Simulation summary

1. Ba3Dy4O9 (space group R32): DFT (r2SCAN) (remark: signs depend on the cell's orientation) piezoelectric polarisation per unit strain, e11 0.04 C m⁻², piezoelectric polarisation per unit strain, e14 -0.18 C m⁻²
2. 4H-silicon carbide, K-on-C substitution, site 2b at 1/3 2/3 0.44: r2SCAN with HSE06 band edges (remark: further charges may be stable) ZPL (h⁺ capture at q = +1) 1.57 eV, relaxation energy for hole capture in charge state +1 0.21 eV, average phonon energy for hole capture in charge state +1 83 meV, HR factor S, lower limit (h⁺ capture, charge state +1) 2.5, classical nonradiative hole-trapping barrier (defect charge +1 before capture) 2.21 eV, PL peak position for radiative hole capture by the +1 charge state 1.36 eV
3. PbZn3Se2Te2 (space group R3m): DFT (r2SCAN) electron band mass 0.54 m_0
4. La2PdGa3Al4 (space group P-4m2): DFT (r2SCAN) worst-axis ρ_0λ 52.9 ×10⁻¹⁶ Ω m²
5. Ba3VBS7 (space group Pnma): r2SCAN+rVV10 shifted to the HSE06 gap calculated energy difference ΔE (absorption onset minus band gap) 0.17 eV, direct-transition absorption onset at α = 10 × 10⁴ cm⁻¹ 2.88 eV, α_direct at λ = 589 nm 0.00 per μm, ideal solar cell efficiency η (thickness L = 0.5 μm, direct absorption) 13.9 %
6. YCo2Al5 (space group Immm): DFT (r2SCAN) L* 77, CIELAB red-green coordinate a* 0.00, CIELAB b* 2, colour coordinate C* (CIELAB) 2
7. Y2CuAs2 (space group P63/mmc), Lu-on-Y substitution, 1 in 12: DFT (r2SCAN) mean density of states in a window of roughly ±0.4 eV centred on E_F 0.300 states/eV per atom
8. K2Ge3Br8 (space group C2/m): r2SCAN+rVV10 V_zz at the K nucleus -1.27 ×10²¹ V/m², K-site field-gradient asymmetry parameter 0.05, K NQCC (absolute value) 1.85 MHz, highest K NQR frequency 0.925 MHz
9. TiV6Mn2 (space group C2/m): DFT (r2SCAN) Re(ε) at 633 nm 3.6, imaginary dielectric function ε_2(633 nm) 34
10. FeTa2Te6 (space group P21/m): r2SCAN+rVV10 max. atomic moment 2.73 μB, magnetization 0.00 T, absolute spin polarisation at the Fermi level 0.00 %, magnetic energy difference ΔE = E_other − E_FM (lowest-energy other order) -55 meV per magnetic atom
11. YbPt2 (space group Fd-3m): DFT (PBEsol) atomic volume 18 Å³ per atom [measured: volume = 16.75 Å³/atom (diffraction)]
12. ZrMoZn4 (space group F-43m), -0.5% biaxial strain in the (111) plane: PET-OMat-S (machine-learned potential) lowest zone-center optical phonon frequency (negative if imaginary) 80.04 cm^-1
13. Cd4SnGeO8 (space group C2/m): HSE12 lowest zone-center optical phonon frequency (negative if imaginary) 66.71 cm^-1
14. CsTlIBr (space group R3m): r2SCAN+rVV10 V_zz at the Cs nucleus -5.26 ×10²¹ V/m², Cs-site field-gradient asymmetry parameter 0.00, Cs NQCC (absolute value) 0.436 MHz, highest Cs NQR frequency 0.093 MHz, V_zz at the Tl nucleus 0.56 ×10²¹ V/m², Tl-site field-gradient asymmetry parameter 0.00
15. LiRhS2 (space group P-3m1): DFT (r2SCAN) avg. on-site spring constant k of Li 26 N/m, avg. on-site spring constant k of Rh 267 N/m, avg. on-site spring constant k of S 154 N/m
16. CoNi3 (space group P4/nmm): DFT (r2SCAN) local magnetic moment on Co 1.97 μB [measured: CoNi3 (alloy, Fm-3m): ordered moment = 1.9 μB (for Co, neutron diffuse scattering)]
17. KBiTeO6 (space group P312): DFT (r2SCAN) convex hull distance ΔE_hull 40 meV/atom, cohesive energy per atom 3.71 eV per atom, mass per unit volume 5.20 g/cm^3, ΔE_f with SOC -1.153 eV per atom
18. Pd2VTe4 (space group C2/m): DFT (r2SCAN) magnitude of the spin contribution to the vanadium magnetic moment in the presence of SOC 2.05 μB
19. Ba3MnTi2O9 (space group P63mc): r2SCAN+U m_e* (∥ ab) 11 m_0, conduction-band effective mass along c 46 m_0
20. CsPbFe2Cl8 (space group P-1): r2SCAN+U+rVV10 normalized first moment of the occupied Fe 3d projected density of states about E_F -5.51 eV, Cl 3p electron count per atom (filled states) 5.6, normalized first moment of the occupied Cl 3p projected density of states about E_F -2.97 eV
21. non-crystalline Si–B–C (40 at.% Si, 46 at.% B and 14 at.% C, 2.492 g/cc): r2SCAN+rVV10 (remark: a learned potential made the glass) pressure P -2.1 GPa
22. terbium niobate (space group C2/c), at 600 K: DFT (r2SCAN) lattice component of thermal conductivity (κ_l) 2.7 W/m-K, κ_L (isotopically pure) 2.7 W/m-K, κ_lat (grain size 100 nm) 2.3 W/m-K, lattice contribution to the thermal diffusivity 0.86 mm²/s, volumetric heat capacity at constant volume 3.08 MJ/(m³ K), heat-capacity-weighted anharmonic phonon linewidth as a percentage of frequency 5.2
23. Rh3Zn2Ge2 (space group R-3m): DFT (r2SCAN) C_abs/V of a small sphere in water (400–700 nm) 19 μm²/μm³, C_abs/V of a small sphere in water (700–1350 nm) 6.6 μm²/μm³
24. Mg3WP4 (space group P-1): r2SCAN+rVV10 formation energy from the elements -0.5 eV per atom